double perovskite strontium aluminum niobate, Sb on the Nb site, 1 of 4 replaced by r2SCAN => calculated width of the largest electronic gap close to EF 3.522 eV, calculated E_LUMO − E_HOMO 3.522 eV
chalcopyrite zinc germanium diphosphide [I-42d] by r²SCAN+SOC => calculated width of the largest electronic gap close to EF 1.421 eV, calculated E_LUMO − E_HOMO 1.421 eV; vs experimental value: band gap = 2.0 eV (single crystal, absorption edge and electroreflectance)
TiP2O6F2 [P-3] by r²SCANh => calculated width of the largest electronic gap close to EF 4.582 eV, calculated E_LUMO − E_HOMO 4.582 eV
NiCdCs2F6 [Fm-3m], Zn on the Cd site, 1 of 4 replaced by HSE12s (remark: not the ground state) => calculated width of the largest electronic gap close to EF 6.438 eV, calculated E_LUMO − E_HOMO 6.438 eV, net μ_spin per cell 8 μB, largest single-site spin moment (m_max) 1.834 μB
cubic spinel zinc gallium oxide, Se on the Zn site, x_Se = 12.5% by HISS+SOC => calculated width of the largest electronic gap close to EF 3.299 eV, calculated E_LUMO − E_HOMO 3.299 eV
Ga4NP2As [Pmm2] by MS2 => calculated width of the largest electronic gap close to EF 0.426 eV, calculated E_LUMO − E_HOMO 0.426 eV
BaH2Sn2O4 [P21/m], Cs on the Ba site, 1 of 4 replaced by GAM => calculated width of the largest electronic gap close to EF 1.960 eV, calculated E_LUMO − E_HOMO 0.000 eV
Zn3MgO4 [Cc], Cu on the Zn site (site 3 of 3), 1 of 12 replaced by HSE06 (remark: doubtful) => calculated width of the largest electronic gap close to EF 2.912 eV; vs experimental value: Zn3MgO4 (alloy, P63mc): band gap = 3.83 eV (film, optical absorption)
GaIn7P4As4 [Pmm2], neutral P on the As site (next to 4 In), 32 atoms/cell by r2SCAN => calculated width of the largest electronic gap close to EF 0.614 eV, calculated E_LUMO − E_HOMO 0.614 eV
Ni4ZrHf2Sb4 [I-42m] by r²SCANh => calculated width of the largest electronic gap close to EF 1.129 eV, calculated E_LUMO − E_HOMO 1.129 eV
Ga8Te3SeS4 [P1], neutral native Te interstitial, 32 atoms/cell by GW (G0W0@PBEsol) => calculated width of the largest electronic gap close to EF 1.195 eV, calculated E_LUMO − E_HOMO 1.195 eV
InGa4Al3Sb8 [R3m] by r2SCAN => calculated width of the largest electronic gap close to EF 0.401 eV, calculated E_LUMO − E_HOMO 0.401 eV
HgCd2Se2Te [Cm] by r2SCAN => calculated width of the largest electronic gap close to EF 0.355 eV, calculated E_LUMO − E_HOMO 0.355 eV
ZrF4 (zirconium(IV) fluoride), neutral Zr-site vacancy in a sheet, 40 atoms/cell by HSEsol => calculated width of the largest electronic gap close to EF 4.013 eV, calculated E_LUMO − E_HOMO 0.506 eV, net μ_spin per cell 4 μB, largest single-site spin moment (m_max) 0.509 μB
KHS (potassium sulfhydrate) [Cmcm], Sb on the S site, 1 of 8 replaced by SCAN => calculated width of the largest electronic gap close to EF 1.911 eV, calculated E_LUMO − E_HOMO 0.460 eV
PbZnSeTe, sheet by HSE06 => calculated width of the largest electronic gap close to EF 2.067 eV, calculated E_LUMO − E_HOMO 2.067 eV
AuK3Se2 [R-3c], neutral Au-site vacancy, 24 atoms/cell by PBEsol => calculated width of the largest electronic gap close to EF 2.044 eV, calculated E_LUMO − E_HOMO 0.043 eV
wurtzite cadmium(II) telluride, neutral Te-site vacancy, 36 atoms/cell by HSE06@PBE => calculated width of the largest electronic gap close to EF 1.695 eV, calculated E_LUMO − E_HOMO 1.695 eV; vs experimental value: CdTe (P63mc): band gap = 1.47 eV (film, UV-Vis absorption)
ZnCuCsSe2 [Cmme], S on the Se site, x_S = 6.25% by r2SCAN (remark: doubtful: the cells may differ in a second way, such as a distortion that only some of them made, so their differences needn't come from the stated change) => calculated width of the largest electronic gap close to EF 2.323 eV, calculated E_LUMO − E_HOMO 2.323 eV
orthorhombic molybdic anhydride, Fe on the Mo site, x_Fe = 25% by HISS (remark: doubtful) => calculated width of the largest electronic gap close to EF 1.371 eV; vs experimental value: undoped MoO3 (orthorhombic alpha-MoO3, Pnma): band gap = 3.2 eV
PbCd3SeTe3 [Pmm2], neutral Te-on-Se antisite, 32-atom cell by HSE06 => calculated width of the largest electronic gap close to EF 1.675 eV, calculated E_LUMO − E_HOMO 1.675 eV
triclinic CaGe2O5, H on the O site (site 1 of 5), 1 of 20 replaced by HSE06 => calculated width of the largest electronic gap close to EF 3.017 eV, calculated E_LUMO − E_HOMO 1.005 eV, net μ_spin per cell 1 μB, largest single-site spin moment (m_max) 0.161 μB
hexagonal zinc monoselenide, Ru on the Zn site, 1 of 18 replaced by HSE06 (remark: doubtful) => calculated width of the largest electronic gap close to EF 0.955 eV, calculated E_LUMO − E_HOMO 0.955 eV; vs experimental value: undoped ZnSe (wurtzite, P63mc): band gap = 2.8 eV
Hf5S8Se2 [P3m1] by r²SCAN+D3(BJ) => calculated width of the largest electronic gap close to EF 0.929 eV, calculated E_LUMO − E_HOMO 0.929 eV; vs experimental value: HfS1.6Se0.4 (alloy, P-3m1): band gap = 1.73 eV (300 K, optical absorption edge)